tetragonal VBa2O4 (I4/mmm)
functional: optB86b-vdW+U
maximum site-projected spin moment: 0.982 Bohr magnetons

tetragonal VCs2F4 (I4/mmm)
functional: PBEsol
remark: not the ground state
maximum site-projected spin moment: 2.338 Bohr magnetons

H4CuO2Br2 (C2/m)
functional: HLE16
remark: not the ground state
maximum site-projected spin moment: 0.429 Bohr magnetons

BaAg2MoS4 (I222)
functional: HSE06
remark: not the ground state
maximum site-projected spin moment: 1.337 Bohr magnetons

monoclinic NiB2O4 (C2/c), spiral magnetic structure, 90° turn angle
functional: HSE06
maximum site-projected spin moment: 1.738 Bohr magnetons
relative energy E_rel (ferromagnetic start = 0): 0.232 meV per Ni atom

trigonal FeLiF6 (P312)
functional: PBEsol+U
maximum site-projected spin moment: 2.688 Bohr magnetons

rhombohedral V2O3 (R-3)
functional: PBEsol
maximum site-projected spin moment: 1.327 Bohr magnetons
experimental value: V2O3 (C2/c): ordered moment 1.2 μB (for V, neutron diffraction)

tetragonal VMg4O5 (I4/m)
functional: WC
remark: not the ground state
maximum site-projected spin moment: 2.123 Bohr magnetons